DFT results

| Crystal | Space group | Case | Theory | Remark | Result | lab value |
|---|---|---|---|---|---|---|
| AgSnGeTe3 | No. 11 | - | HSE06 | - | calculated energy band gap 0.00 eV | - |
| manganese tetraboride | No. 14 | - | r2SCAN+rVV10 | - | atomic volume 7.2 Å³ per atom | MnB4 (C2/m): volume 7.33 Å³/atom (diffraction) |
| Na2Rh | No. 225 | external pressure of 1 GPa | PBEsol | - | lowest zone-centre optic mode frequency (negative when imaginary) 162.5 1/cm | - |
| Ba4PBiO | I4mm | +0.75% shear strain between [100] and [001] | HSE06 | - | nearest-neighbor distance averaged over all atoms 2.894 Å; d_min(Ba–first shell) 2.520 Å; longest Ba bond length in the first coordination shell 3.209 Å | - |
| FeSn3Se | No. 221 | - | r2SCAN | - | Eg (r2SCAN, no SOC) 0.75 eV | - |
| dysprosium vanadate | No. 141 | - | HSEsol | - | modulus of elasticity in shear (isotropic) 56.5 GPa; isotropic Young's modulus 151 GPa; aggregate Poisson's ratio 0.334; single-crystal elastic constant C11 275 GPa; single-crystal elastic constant C12 52.7 GPa; single-crystal elastic constant C13 94.5 GPa | C11 242 GPa (tetragonal I4_1/amd, 298 K, Brillouin scattering), C12 50 GPa (tetragonal I4_1/amd, 298 K, Brillouin scattering) |
| CuZn15 | P-6m2 | - | r2SCAN | - | N_3d(EF) of Cu in states/(eV·Cu atom) 0.047; N_3d(EF) of Zn in states/(eV·Zn atom) 0.005 | - |
| molybdenum(VI) oxide | No. 122 | - | r2SCAN | - | total magnetic moment per atom 0.00 Bohr magnetons per atom | - |
| Ca13In14 | No. 12 | - | r2SCAN | - | intraband plasma frequency 1.32 eV; r.m.s. Fermi speed 2.02 ×10⁵ m/s; ρ·λ 62.9 ×10⁻¹⁶ Ω m²; ħω_p,min 1.15 eV; highest plasma frequency ωp in any direction 1.45 eV; product of resistivity and electron mean free path along the most favourable axis 52.2 ×10⁻¹⁶ Ω m² | - |
| ZrAs2 | P4/nmm | - | r2SCAN | - | real dielectric function ε1(633 nm) 6.8; imaginary relative permittivity (2nk) at 633 nm 27 | - |
| wurtzite GaN | P63mc | Cd on Ga's site next to a vacancy of Ga | HSE06 | Cd_Ga–v_Ga(+2) can rearrange into a lower defect; the host may rearrange around Cd_Ga–v_Ga(+2); Cd_Ga–v_Ga can rearrange into a lower defect; shallow levels aren't counted | highest stable q 2 e | - |
| NaGdTe4 | P4/nbm | - | r2SCAN+rVV10 | - | ⟨q_Bader⟩(Na) 0.86 e; ⟨q_Bader⟩(Gd) 1.70 e; ⟨q_Bader⟩(Te) -0.64 e | - |
| BaLa2PtTe5 | No. 127 | - | HSE06 | - | calculated energy band gap 0.67 eV | - |
| Rb3Cr2PuSe6 | No. 12 | - | r2SCAN+rVV10 | - | calculated minimum vertical gap between the valence and conduction bands 0.59 eV; calculated band-gap energy (incl. SOC) 0.30 eV | - |
| samarium nitride | No. 225 | - | HSE06 | 4f levels left out | calculated minimum vertical gap between the valence and conduction bands 0.88 eV | SmN (rock salt, Fm-3m): smallest direct gap 1.0 eV (film, 300 K, optical reflection and transmission) |
| Mg2SiGeO6 | No. 12 | periodic 1/1 multilayer | MACE-MPA-0 (machine-learned potential) | - | polycrystalline shear modulus in the Voigt-Reuss-Hill approximation 78.37 GPa; aggregate Young's modulus Y (VRH) 205.8 GPa; maximum zone-centre phonon frequency ω_max of the modelled cell 749.1 1/cm; Poisson's ratio (Voigt–Reuss–Hill average) 0.313; longitudinal sound speed in the polycrystalline material 7.941 km s⁻¹; aggregate shear-wave velocity VS 4.144 km s⁻¹ | - |
| melilite-type Ca2ZnGe2O7 | - | - | HSE06 | - | high-frequency dielectric constant 2.98; optical index n 1.73; optical anisotropy Δn 0.010; optical reflectivity at photon energies below Eg 0.071; electronic polarizability 15.5 Å³ per formula unit | - |
| TlGdZnS3 | Cmcm | - | r2SCAN+rVV10 | - | unsigned on-site spin magnetic moment (Gd, w/ SOC) 6.93 μ_B | - |
| CrUMoO6 | No. 163 | - | r2SCAN+U | - | formation energy -2.58 eV per atom | - |
| glassy Hf-Si-Ta-O (cation ratio Hf:Si:Ta = 50:45:5) | - | - | r2SCAN+rVV10 | a learned potential made the glass | harmonic cV at 500 K 0.443 kJ/(kg K); harmonic cV at 600 K 0.465 kJ/(kg K) | - |
| TlIn5Se7 | No. 11 | - | r2SCAN+rVV10 | - | crystal density 6.54 g cm⁻³; decomposition energy ΔEd (compound minus competing phases) -11 meV per atom; cohesive energy (E_coh) 3.33 eV per atom | - |
| Fe2MnAl | No. 107 | (101) surface plane, outermost layer Mn, subsurface Fe | r2SCAN | - | E_vac − EF 3.66 eV | - |
| Pb3HgSTe3 | R3m | - | PBEsol | - | lowest zone-centre optic mode frequency (negative when imaginary) 37.57 1/cm | - |
| Sc2O2Te | I4/mmm | - | r2SCAN+rVV10 | - | B0 101 GPa | - |